We ran hybrid DFT (HSE06) on KNa₃(SeO₃)₂ (space group P3̄, No. 147) and found that its calculated least direct gap is 5.82 eV and its calculated band gap with spin-orbit coupling is 5.53 eV. When Ge₅S₂Se₂Te (space group R3m, No. 160) is calculated with DFT (r2SCAN), the mean electron effective mass is 0.25 m_e. We ran r2SCAN+rVV10 on BaPr4Cu4 (space group Immm) and found that its volume is 27 Å³/atom. We ran DFT (r2SCAN) on the Li₁₂Al₁₃O₂₆ (001) surface (space group P1̄, No. 2) and found that its surface energy is 1.4 J/m2. When MnS₂ (space group P6₃mc, No. 186) is calculated with r2SCAN+rVV10, the calculated band gap is 0.5 eV. When MnS2 (Pa-3) is measured, the band gap is 2.0 eV (approximate value quoted from Zhou et al.). When K₄ZnP₂S₈ (space group P1̄, No. 2) is calculated with r2SCAN+rVV10 shifted to the HSE06 gap, the refractive index at long wavelengths is 2.03, the electronic permittivity is 4.12, the refractive index at 589 nm is 2.10, the birefringence at long wavelengths is 0.095, the birefringence at 589 nm is 0.106 and the Abbe number is 20. We ran r2SCAN shifted to the HSE06 gap on Sr₂MgCrN₄ (space group Pmmn, No. 59) and found that its refractive index at long wavelengths is 2.45, its electronic permittivity is 5.99, its refractive index at 589 nm is 2.72, its birefringence at long wavelengths is 0.093, its birefringence at 589 nm is 0.274 and its onset of direct absorption at 1 per μm is 2.03 eV. When C₁₂H₂₀N₂O₂S (space group P2₁, No. 4) is calculated with r2SCAN+rVV10, the distance to the next valence band is 0.00 eV.